First-principles data

Compound  Symmetry  Case  Functional  Remark  Result  measured
ClF5Ru2  C2  -  r2SCAN+rVV10  -  V/N 13.4 Å³ per atom  -
Cl9Cs3Mo2  R3m  -  r2SCAN+U  -  V/N 30.8 Å³ per atom  Cl9Cs3Mo2 (P63/mmc): volume 29.07 Å³/atom (diffraction)
Bi2Cd2K  Pnma  no spin  r2SCAN  -  calculated band-gap energy 0.00 eV  -
Be2LaSi2  I4/mmm  -  r2SCAN  -  incompressibility 94 GPa  -
AgB2O6Pa  R-3  -  DD-r2SCANH with spin-orbit coupling  -  calculated band-gap energy 5.19 eV  -
I4Tl2Zn  P2_1  -  r2SCAN+rVV10  -  net magnetization 0.00 Bohr magnetons per atom  -
Cl3INa4  Cmcm  -  PBE  -  incompressibility 16 GPa  -
F4LiNa3  Pm-3m  -  PBEsol  doubtful: the cell and its end members may not have kept one structure  excess enthalpy over a mechanical mixture of Fm-3m LiF and Fm-3m NaF 51.74 meV atom⁻¹  -
Y6Co6Ni16Al  Fm-3m  j: 0.4, double counting: fixed, kelvin: 600  PBEsol+DMFT at 600 K with J = 0.4 eV and a fixed double counting, paramagnetic  -  charge gap of the paramagnetic DMFT solution 0.0 eV; DMFT mass renormalization 1.7; electronic specific heat coefficient γ per formula unit from dynamical mean-field theory 87.9 mJ/(mol K²); largest screened local moment along one axis from paramagnetic DMFT 0.5 μB; maximum DMFT instantaneous local moment √⟨m_z²⟩ 1.41 μB  -
Ca3HgTl  I4/mcm  -  r2SCAN  -  V/N 30.9 Å³ per atom  -
AgAlTe2  P-4m2  -  r2SCAN  -  net magnetization 0.00 Bohr magnetons per atom  -
AlMoNiW  F-43m  -  r2SCAN  -  wavenumber of the lowest-lying optical phonon at the Brillouin zone centre (negative if imaginary) 163.6 cm^-1; electron-phonon coupling constant λ 0.354; electron mean free path (EMFP) at 300 K 4.080 nm  -
Cs4GaNaO4  I222  -  HSE06  -  calculated E_g (direct) 4.07 eV  -
berndtite (S2Sn)  P-3m1  isolated sheet, 2 layers  PET-MAD-S 1.6+D3(BJ) (machine-learned potential)  -  cleavage energy 0.30 J m-2  -
AsBa2F2Mn2Sb  Pmma  -  HSE06  -  calculated band-gap energy 1.73 eV  -
BeCr2S4  Imma  -  r2SCAN  -  V/N 16.4 Å³ per atom  -